* Zn2Ga2O5 (space group R3m, rhombohedral), +3% biaxial strain in the (10-10) plane, other dimensions held: HSE06 hybrid DFT minimum optical phonon frequency ω_min at the Γ point (imaginary modes negative) 59.72 cm^-1
* LuSeCl (space group Pmmn, orthorhombic): r2SCAN+D4 bulk modulus B0 27 GPa
* Sc2RhPtGa4 (space group Amm2, orthorhombic): r2SCAN meta-GGA elastic modulus c11 145 GPa, elastic modulus c12 118 GPa, elastic modulus c13 91.9 GPa, elastic modulus c22 206 GPa, elastic modulus c23 94.7 GPa, elastic modulus c33 201 GPa
* ReMn3C (space group Pm-3m, cubic): r2SCAN meta-GGA volume 12 Å3/atom
* YRh2Ga2 (space group P4/nmm, tetragonal): r2SCAN meta-GGA (ρλ)_max (worst transport axis) 22.6 ×10⁻¹⁶ Ω m²
* Pb2EuAl3O8 (space group Pn-3m, cubic): r2SCAN meta-GGA volume 15 Å3/atom; vs measured: volume 15.11 Å³/atom (diffraction)
* CdZn3Se4 (space group Amm2), (010) surface, ending in CdZnSe2 over Se, from the bulk band edges: r2SCAN+rVV10 surface IP 5.8 eV
* YTa3O9 (space group P2_1/m, monoclinic), temperature: 300: r2SCAN meta-GGA r2SCAN BTE lattice thermal conductivity along c at 300 K 6.48 W/(m K)
* ordered TlSe0.5S0.5 (space group P4/mbm, tetragonal): HSE06 hybrid DFT calculated band-gap energy 0.8 eV
* SrTiPd2Bi2 (space group I-42d, tetragonal): r2SCAN meta-GGA modulus of rigidity 33 GPa, elastic modulus 87 GPa
* tetragonal NaGdW2O8 (space group I-4, tetragonal): r2SCAN meta-GGA total magnetic moment per atom 0.6 μB per atom
* Sr2CdBr6 (space group P-3, trigonal): r2SCAN+rVV10 shifted to the HSE06 gap n(0) 1.97, high-frequency dielectric constant 3.89, index of refraction n for 589 nm light 2.03, Δn (long-wavelength limit) 0.059, birefringence at 589 nm 0.069, Vd 25